| Compound | Space group | Case | Functional | Remark | Result | measured |
|---|---|---|---|---|---|---|
| CaPu3Br8 | R-3m | - | hybrid DFT (HSE06) | - | theoretical band gap 0.87 eV | - |
| Zn3Al2 | R-3m | - | DFT (r2SCAN) | - | Zn 3d PDOS at EF (states/eV/Zn atom) 0.009; Al 3p PDOS at EF (states/eV/Al atom) 0.22 | - |
| Rb3CeEr2S6 | C2/m | - | r2SCAN+rVV10 | 4f levels left out | energy above the hull (EAH) 7 meV/atom; crystal density 4.66 g cm⁻³; net magnetic moment excluding Er 4f moments 0.00 μB per formula unit | - |
| PbMn2SnO8 | Cmmm | - | r2SCAN+U | - | energy separation to the next valence band of the same spin 0.24 eV | - |
| Pb2Cd2SnSe5 | P-1 | - | DFT (r2SCAN) | - | a 7.310 Å; unit-cell edge length b 8.392 Å; lattice constant c 9.451 Å; crystal density 7.239 g cm⁻³; mean NN distance 2.888 Å; shortest Sn nearest-neighbour distance 2.904 Å | - |
| Y3Cu3AlIn2 | Amm2 | Amm2 ordering, 67% unlike pairs | DFT (r2SCAN) | - | a 3.916 Å; unit-cell edge length b 12.80 Å; lattice constant c 7.292 Å; crystal density 6.487 g cm⁻³; mean NN distance 2.762 Å | - |
| alpha-cesium fluorosulfite | Pnma | - | r2SCAN+SOC | - | spin splitting of the valence band 0.00 meV; linear spin-splitting coefficient for holes 0.00 eV Å; energy separation of the spin-split conduction bands 0.00 meV; spin-splitting coefficient α for conduction electrons 0.00 eV Å | - |
| InGa6N3As4 | R3m | - | DFT-PBEsol | - | average volume per atom 18.2 Å³ per atom | - |
| SrZrN2 | R-3m | (0001) plane strained biaxially by +1.2% | hybrid DFT (HSE06) | - | theoretical band gap 1.21 eV | - |
| LaPd4Ag | F-43m | - | DFT (r2SCAN) | - | Ag 4d orbital occupancy per atom 9.8; mean energy of the filled silver 4d states measured from the Fermi level -4.18 eV | - |
| ordered AlAs0.75Sb0.25 | Amm2 | - | DFT (r2SCAN) | - | ΔHf -0.50 eV per atom | - |
| Sc5Sb4Te | I4/m | - | r2SCAN+rVV10 | - | Sc phonon band center 182 cm-1; Sb phonon band center 123 cm-1; Te phonon band center 111 cm-1 | - |
| Sc6AsSe2S3 | C2/m | - | DFT (r2SCAN) | - | bandwidth of hyperbolic dispersion 0.00 eV; absorptive part ε2 of the interband dielectric function averaged from 800 to 2500 nm 20 | - |
| C9H6BrClO | P21/c | - | r2SCAN+rVV10 shifted to the HSE06 gap | - | threshold energy for direct absorption of 1 per micrometer 3.92 eV; theoretical onset–gap separation (E_onset − E_gap) 0.21 eV; threshold energy for direct absorption of 10 per micrometer 4.16 eV; direct absorption coefficient at 589 nm 0.00 per μm; η_max of an ideal 0.5 μm thick solar cell (direct transitions only) 0.1 % | - |
| ordered Ga0.75Al0.25P0.5As0.5 | P3m1 | - | DFT-PBEsol | - | frequency of the lowest Γ-point optical mode (negative values denote imaginary frequencies) 49.55 cm-1 | - |
| cadmium telluromolybdate | P-421m | - | DFT (r2SCAN) | - | average volume per atom 14.2 Å³ per atom | volume = 14.07 Å³/atom (293 K, diffraction) |
| HfOsSi | P-62m | - | DFT (r2SCAN) | - | Vzz at the Hf nucleus -8.30 ×10²¹ V/m²; magnitude of the Hf quadrupole coupling constant 676 MHz; highest zero-field quadrupole resonance frequency of the Hf nuclei 143 MHz | - |
| LiNp4O12 | P-1 | - | DFT (r2SCAN) | - | energy above the hull (EAH) 29 meV/atom; cohesive energy Ec 6.10 eV per atom; crystal density 7.27 g cm⁻³; DFT+SOC formation energy -3.019 eV per atom | - |
| chalcostibite copper antimony disulfide | - | - | r2SCANh | - | εs 18.5 | static permittivity = 100 (295 K, at 10 GHz, along chain axis) |
| Cu2HgGeTe2S2 | Fmm2 | - | r2SCAN+SOC | The undoped crystal's own electrons and holes change the coefficient by 10 μV/K or more up to 10²⁰ per cm³ at 300 K, up to 10²⁰ at 600 K and up to 10²¹ at 900 K, and the second set's often at heavier doping and lower temperature too. Those values, of which some even have their sign reversed, hang on the overlap, and on giving electrons and holes the same relaxation time. r2SCAN can close a real gap. HSE06 gives these bands a gap of 0.40 eV | intrinsic a-axis thermopower at 300 K 31 μV K⁻¹; intrinsic a-axis thermopower at 600 K 40 μV K⁻¹; intrinsic a-axis thermopower at 900 K 30 μV K⁻¹; Seebeck tensor component Sbb at 300 K without doping -67 μV K⁻¹; Seebeck tensor component Sbb at 600 K without doping -86 μV K⁻¹; Seebeck tensor component Sbb at 900 K without doping -88 μV K⁻¹ | - |
| NiSnSb | Pmn21 | - | DFT (r2SCAN) | - | Ni 3d orbital occupancy per atom 8.9; mean energy of the filled nickel 3d states measured from the Fermi level -2.23 eV; Sn 5s orbital occupancy per atom 1.6; mean energy of the filled tin 5s states measured from the Fermi level -6.98 eV; Sn 5p orbital occupancy per atom 2.5; mean energy of the filled tin 5p states measured from the Fermi level -3.04 eV | - |
| CrV2O6 | C2 | - | r2SCAN+U | - | average Bader volume per Cr atom 7.8 Å^3; average Bader volume per V atom 7.7 Å^3; average Bader volume per O atom 15.1 Å^3 | - |
| FeNi4Zn3 | P4/mmm | - | DFT (LDA) | - | density of states N(E) averaged over approximately EF ± 0.4 eV 0.589 states/eV per atom; spin polarization near the Fermi level -13.58 %; largest atomic spin magnetic moment 2.323 μ_B | - |
| CrMn6Co5 | Cmmm | - | DFT (r2SCAN) | - | Bader partial charge averaged over Cr sites 0.31 e; Bader partial charge averaged over Mn sites 0.38 e; Bader partial charge averaged over Co sites -0.52 e | - |
| HoWB4 | Pbam | - | DFT (r2SCAN) | - | one-dimensional rms displacement of Ho atoms at 298 K 0.052 Å; one-dimensional rms displacement of W atoms at 298 K 0.041 Å; one-dimensional rms displacement of B atoms at 298 K 0.060 Å | - |
| Ag3VTe4 | P-43m | - | DFT (r2SCAN) | - | directionally averaged hole effective mass (harmonic mean) 0.467 mₑ | - |
| Ga2Si2O7 | P21/c | - | G₀W₀@r2SCAN (with r2SCAN's spin-orbit coupling added) | - | smallest direct bandgap in single-shot GW (G₀W₀) with spin–orbit effects 7.17 eV; lowest direct bandgap relative to the fundamental bandgap (one-shot GW with spin-orbit interaction) 0.11 eV | - |
| monoclinic hafnia | P21/c | S incorporated on the O sublattice complexed with W incorporated on the Hf sublattice (S_O–W_Hf) | PBE0 | some electrons of S_O–W_Hf(-3) may be the host's own; some electrons of S_O–W_Hf(-4) may be the host's own; a level of S_O–W_Hf may be missing | transition level (−3/−4) above Ev 5.91 eV | - |
| SrPt2CuAl | I-4m2 | - | DFT (r2SCAN) | - | ε2 at 0.5 eV excluding the intraband (Drude) term 79; ε2 at 0.75 eV excluding the intraband (Drude) term 32; ε2 at 1 eV excluding the intraband (Drude) term 18; ε2 at 1.25 eV excluding the intraband (Drude) term 15; ε2 at 1.5 eV excluding the intraband (Drude) term 13; ε2 at 2 eV excluding the intraband (Drude) term 15 | - |
| 1T-palladium disulfide | P-3m1 | - | r2SCAN+rVV10 | - | average Bader volume per Pd atom 14.1 Å^3; average Bader volume per S atom 19.3 Å^3 | - |
| indium monoselenide | C2/m | (100) plane strained biaxially by -1.5% | rVV10 | doubtful: it relaxed to a cell whose proportions differ from the given one's by over 8% | total energy per atom referenced to zero strain 2.089 meV/atom; mean in-plane stress σ∥ (positive = tensile) -0.822 GPa | - |
| La3NiPd2Sn3 | P-62m | 119Sn Mössbauer spectrum | DFT (r2SCAN) | - | Sn isomer shift relative to CaSnO3 or SnO2 1.84 mm/s; electric quadrupole splitting at the tin nucleus -0.76 mm/s; Vzz at the Sn nucleus 9.12 ×10²¹ V/m²; EFG asymmetry parameter η at the Sn site 0.04 | - |